First-principles data

When an Ir_Sr center in tetragonal HfO3Sr (1 of 6 replaced) is calculated with PBEsol (remark: doubtful), the max. atomic spin moment ms is 1.926 μ_B.
We ran HSE12 on cubic BaCrO6SrTa (F-43m, no. 216) (under 6 GPa) (remark: not the ground state) and found that its max. atomic spin moment ms is 2.567 μ_B.
We ran HSE06 on tetragonal CuMnRbTe2 (I-4m2, no. 119) (-2.4% [001] uniaxial strain) and found that its max. atomic spin moment ms is 4.448 μ_B, its ΔE vs. the undeformed cell is 1.791 meV atom⁻¹ and its stress along the uniaxial loading direction (positive for tension) is -0.737 GPa.
We ran HISS on monoclinic S4SnV (P21/c, no. 14) and found that its max. atomic spin moment ms is 1.771 μ_B.
When tetragonal Cd4MnS5 (I-4, no. 82) is calculated with r2SCAN, the max. atomic spin moment ms is 4.362 μ_B.
When Cr3GaTiSe8 (R3m) is calculated with Hartree-Fock, the max. atomic spin moment ms is 3.208 μ_B.
We ran PBEsol on Na2AuCoO4 (Pm) (+1% biaxial strain in the (100) plane) and found that its max. atomic spin moment ms is 1.495 μ_B, its ΔE vs. the undeformed cell is 0.583 meV atom⁻¹ and its mean in-plane stress σ∥ (positive = tensile) is 0.922 GPa.
We ran HSE06 on a Lu_Sr center (7-fold site) in rhombohedral HgPb2Sr4 (R-3m, no. 166) (1 of 16 replaced) and found that its max. atomic spin moment ms is 0.115 μ_B.
When 2H-CsF3Ni (ferromagnetic (0001) sheets with alternating magnetization) is calculated with MGGAC, the max. atomic spin moment ms is 1.771 μ_B. Measurements on CsF3Ni (P63/mmc) find an ordered moment of 2.26 μB (for Ni, neutron diffraction).
When rhombohedral CoF6Pt (R-3, no. 148) (under biaxial strain of -1.6% in the (10-10) plane) is calculated with r²SCAN+rVV10, the max. atomic spin moment ms is 2.695 μ_B.
When tetragonal Mn3Si4 (I4/mmm, no. 139) (ferromagnetic (100) sheets with alternating magnetization) is calculated with PBEsol (remark: doubtful), the max. atomic spin moment ms is 0.005 μ_B.
When tetragonal BaO4Ru (I41/a, no. 88) (lattice parameters set to CaRuO4 values) is calculated with HSE06, the max. atomic spin moment ms is 1.122 μ_B.
When tetragonal MnS (P42/mnm, no. 136) is calculated with r²SCANh, the max. atomic spin moment ms is 4.216 μ_B. In the lab, MnS (α, Fm-3m) shows an ordered moment of 5 μB (for Mn, 4.2 K).
When CsErTe2 (R-3m) is calculated with HSE06 (remark: not the ground state), the max. atomic spin moment ms is 3.010 μ_B.
When triclinic In2MnS2Se2 (P1, no. 1) is calculated with r²SCAN+rVV10, the max. atomic spin moment ms is 4.339 μ_B.
We ran PBEsol on monoclinic K4O4Ru (C2/m, no. 12) and found that its max. atomic spin moment ms is 1.239 μ_B.
When trigonal HgMg2MnTe4 (P3m1, no. 156) (lattice parameters set to Mg2CdHgTe4 values) is calculated with PBEsol, the max. atomic spin moment ms is 4.420 μ_B.
We ran rVV10 on UNI (P4/nmm) and found that its max. atomic spin moment ms is 1.594 μ_B.
When monoclinic Fe2K2O5Rb4 (Cm, no. 8) is calculated with LDA+U, the max. atomic spin moment ms is 3.554 μ_B.
When rhombohedral IrO12Sc6 (R-3, no. 148) is calculated with HSE06 (remark: doubtful: two programs disagree under PBEsol), the max. atomic spin moment ms is 1.460 μ_B.
When GdSBr (P4/nmm) is calculated with LDA, the max. atomic spin moment ms is 6.868 μ_B.
When cubic AlNiTcTi (F-43m, no. 216) (lattice parameters set to TiTcPtAl values) is calculated with HSE06, the max. atomic spin moment ms is 0.000 μ_B.
When rhombohedral Ag2MnO6Se (R3, no. 146) is calculated with HSE06, the max. atomic spin moment ms is 2.950 μ_B and the median of the energy distribution of optical transitions is 6.377 eV.
When the (11-20) surface of SrNi2F6 (P-31m) (5.2 Å film) is calculated with PBEsol, the max. atomic spin moment ms is 1.616 μ_B.